First-principles data

compound	space group	system	theory	bulk modulus [GPa]	measured
C4H7I2NS2	Cc, no. 9	-	r2SCAN+rVV10	12	-
ErS	Fm-3m	-	r2SCAN meta-GGA	110	bulk modulus 101.5 GPa (static compression)
BaSb2B2O7	R32, no. 155	-	r2SCAN meta-GGA	83	-
PbCaTe2	P4/mmm, no. 123	cell parameters taken from CaSnTe2	r2SCAN meta-GGA	48	-
ZnMgTe2	Pmn2_1, no. 31	-	r2SCAN+rVV10	45	-
Zn3Pt2IrLa3	P-62m, no. 189	-	r2SCAN meta-GGA	90	-
Pt10WMo	C2/m, no. 12	-	PET-OMAD-S (machine-learned potential)	266	-
CaRh6Ge3Sb	P-6m2	-	r2SCAN meta-GGA	176	-
CuLaSb	P6_3/mmc, no. 194	-	r2SCAN meta-GGA	71	-
V4MnOs5	Amm2	-	DFT (PBEsol)	311	-
HgZr3	Pm-3n, no. 223	-	r2SCAN meta-GGA	110	-
Sn3Pd2RuMg3	P-62m, no. 189	-	r2SCAN meta-GGA	99	-
NiNa2O3	C2/m, no. 12	-	MACE-MPA-0 (machine-learned potential)	70	-
In4RhCa	Pmma, no. 51	-	r2SCAN meta-GGA	68	-
GaIn2Pt2PdZr3	Amm2, no. 38	-	r2SCAN meta-GGA	149	-
farringtonite-type Co3P2O8	P2_1/c, no. 14	-	r2SCAN+U	87	bulk modulus 75 GPa (farringtonite-type monoclinic, 300 K, high-pressure powder XRD)
Bi3Zr2Hf	Cmcm, no. 63	-	r2SCAN meta-GGA	91	-
GaNi2Sc3	P4/mmm, no. 123	-	PET-OMat-S (machine-learned potential)	95	-
GaY8Te4S3	R-3m, no. 166	-	r2SCAN+rVV10	75	-
CuEuP	P6_3/mmc, no. 194	-	r2SCAN meta-GGA	80	-
Ca2NbVO6	P-1	-	r2SCAN+U	177	-
Tl2CaBr4	C2/m, no. 12	-	DFT (PBEsol)	13	-
LaY4	I4/m	-	DFT (PBEsol)	39	-
CdHg3S2Te2	R3m	-	PET-MAD-S 1.6 (machine-learned potential)	43	-
FeCuY2O5	P31m, no. 157	-	r2SCAN+U	140	-
Al2Zn2Sr	P4/mmm, no. 123	-	WC	64	-
C3H5N2NaO4S	P2_1/c, no. 14	-	r2SCAN+rVV10	25	-
In3AsTe3	Cm, no. 8	-	r2SCAN+rVV10	34	-
In3NP2	P3m1, no. 156	-	r2SCAN meta-GGA	79	-
TaMnO4	C2/m, no. 12	-	r2SCAN+U	175	-
Co2PdPtGe2	P21/m	-	r2SCAN meta-GGA	186	-
Fe2MnF6	P4_2/mnm, no. 136	-	r2SCAN+U	104	-